First-principles data

According to first-order quasi-harmonic phonons in HSE06 (with r²SCAN's k-mesh correction), dysprosium orthoaluminate (DyAlO$_3$) in Pnma, orthorhombic has a HSE06-calculated bulk modulus in the Reuss approximation at T = 300 K of 203.2 GPa, a HSE06 mean CLTE, 300 K to 1000 K of 8.7 ×10⁻⁶ K⁻¹, an average linear thermal expansion coefficient at 300 K (HSE06) of 7.0 ×10⁻⁶ K⁻¹, an average Grüneisen parameter at 300 K (HSE06) of 1.46, a constant-pressure heat capacity C$_p$ at 300 K (HSE06) of 92.0 J/(mol K) and an isochoric temperature derivative of pressure at 300 K from the HSE06 hybrid functional of 4.32 MPa/K.
At the first-order quasi-harmonic phonons in HSE06 (with r²SCAN's k-mesh correction) level, calcium ferrite-type CaAl$_2$O$_4$ shows a HSE06-calculated bulk modulus in the Reuss approximation at T = 300 K of 193.6 GPa, a HSE06 mean CLTE, 300 K to 1000 K of 10.23 ×10⁻⁶ K⁻¹, an average linear thermal expansion coefficient at 300 K (HSE06) of 8.3 ×10⁻⁶ K⁻¹, an average Grüneisen parameter at 300 K (HSE06) of 1.59, a constant-pressure heat capacity C$_p$ at 300 K (HSE06) of 123.9 J/(mol K) and an isochoric temperature derivative of pressure at 300 K from the HSE06 hybrid functional of 4.87 MPa/K. Experimentally, CaAl2O4 (P21/c) has a linear thermal expansion coefficient of 6.5 10⁻⁶/K (273 to 1073 K) and a heat capacity of 120.6 J/(mol K) (298 K).
At the first-order quasi-harmonic phonons in HSE06 (with r²SCAN's k-mesh correction) level, zincblende aluminium arsenide (AlAs) in F$\bar{4}$3m, cubic shows a HSE06-calculated bulk modulus in the Reuss approximation at T = 300 K of 74.2 GPa, a HSE06 mean CLTE, 300 K to 1000 K of 4.8 ×10⁻⁶ K⁻¹, an average linear thermal expansion coefficient at 300 K (HSE06) of 4.0 ×10⁻⁶ K⁻¹, an average Grüneisen parameter at 300 K (HSE06) of 0.57, a constant-pressure heat capacity C$_p$ at 300 K (HSE06) of 44.0 J/(mol K) and an isochoric temperature derivative of pressure at 300 K from the HSE06 hybrid functional of 0.91 MPa/K. When AlAs (F-43m) is measured, the bulk modulus is 77 GPa (zincblende), the linear thermal expansion coefficient is 5.2 10⁻⁶/K (300 K), the Grüneisen parameter is 0.66 (high-temperature value, thermal expansion) and the heat capacity is 43.2 J/(mol K) (300 K, handbook value).
According to first-order quasi-harmonic phonons in HSE06 (with r²SCAN's k-mesh correction), wolframite-type scandium orthoniobate (ScNbO4) in P2/c, monoclinic has a HSE06-calculated bulk modulus in the Reuss approximation at T = 300 K of 180.4 GPa, a HSE06 mean CLTE, 300 K to 1000 K of 5.8 ×10⁻⁶ K⁻¹, an average linear thermal expansion coefficient at 300 K (HSE06) of 4.5 ×10⁻⁶ K⁻¹, an average Grüneisen parameter at 300 K (HSE06) of 0.92, a constant-pressure heat capacity C$_p$ at 300 K (HSE06) of 112.2 J/(mol K) and an isochoric temperature derivative of pressure at 300 K from the HSE06 hybrid functional of 2.45 MPa/K.